1. tetragonal vanadyl molybdate [#85]: B3LYP spin moment per V atom 0.65 μB [experiment: ordered moment = 0.41 μB (for V, 2 K, neutron powder diffraction)]